Calculations on thorium(IV) phosphide in I$\bar{4}$3d, #220 with strained cells' stresses (r2SCAN) yield a longitudinal (P-wave) modulus fed into AMSET of 191 GPa.
Calculations on TeI3Br in Immm with r2SCAN with independent particles and optB86b-vdW's gap yield an independent-particle electronic dielectric constant of 17.99 and a spread in the absorption edge across light polarizations of 0.37 eV.
When TiO2 (phase not stated) is measured, the band gap is 3.0 eV (298 K). Calculations on baddeleyite titania with r2SCAN+rVV10 yield a calculated electronic band gap of 2.65 eV.
When LiPN2 (I-42d) at ambient pressure is measured, the volume is 9.31 Å³/atom (diffraction). With r²SCAN, we obtain for LiPN2 in I-42d (at 15 GPa) an average volume per atom of 8.5 Å^3/atom.
Calculations on Co2S in Fm-3m with GGA-PBE yield a density ρ of 7.34 g/cc, a ΔE vs. competing phases of 148 meV atom⁻¹, a cohesive energy (E$_{coh}$) of 4.56 eV atom⁻¹ and a DOS at E$_F$ of 0.95 per eV per atom.
With r2SCAN+rVV10, we obtain for Sn8Si17O32S18 in R-3m an enthalpy of formation of -2.10 eV atom⁻¹.
Calculations on Ruddlesden-Popper strontium orthotitanate in I4/mmm, #139 (under biaxial strain of -2% in the (001) plane) with GW (G0W0@PBE) yield a calculated lowest direct band-gap energy E$_{dir}$ of 4.109 eV.
Calculations on LaCdSbO in P4/nmm, #129 with r2SCAN+rVV10 yield a density ρ of 7.11 g/cc, a ΔE vs. competing phases of -45 meV atom⁻¹ and a cohesive energy (E$_{coh}$) of 4.74 eV atom⁻¹.
Calculations on CdCl2-type cadmium(II) bromide (+4.5% [11$\bar{2}$0] uniaxial strain, lateral dimensions fixed) with PBE+D3(BJ) (remark: doubtful) yield an orientationally averaged effective hole mass (harmonic average) of 1.319 mₑ.
With r²SCAN, we obtain for La$_3$Cu$_4$P$_4$O$_2$ in I4/mmm, #139 a density ρ of 6.25 g/cc, a ΔE vs. competing phases of -38 meV atom⁻¹, a cohesive energy (E$_{coh}$) of 5.15 eV atom⁻¹ and a DOS at E$_F$ of 0.27 per eV per atom.
As measured, AgI (phase not stated) has a band gap of 2.8 eV (direct). With HSE, we obtain for AgI in P-3m1 a calculated electronic band gap of 2.56 eV.
With PET-OMAD-S (machine-learned potential), we obtain for antiperovskite Ti$_3$InN an average volume per atom of 14.3 Å^3/atom.
Calculations on E-phase TiNiSi (external pressure of 3 GPa) with GGA-PBE yield a calculated electronic band gap of 0.00 eV.
With r²SCAN, we obtain for hafnium dibromide in P$\bar{3}$m1, #164 (wavelength: 633, thickness: 10) a power reflection coefficient at 633 nm of 58 %, a negative of the ratio of the real to the imaginary part of the permittivity at 633 nm of 1.37, a L* value of 74, a colour coordinate a* of 1, a yellowness (b*) of 36 and a chroma C* of 36.
With r2SCAN+rVV10, we obtain for YAuSn in R3m, #160 a calculated electronic band gap of 0.00 eV.
Calculations on a sheet of PtSSe (two layers, parallel, S over S) with GGA-PBE yield a calculated lowest direct band-gap energy E$_{dir}$ of 0.887 eV.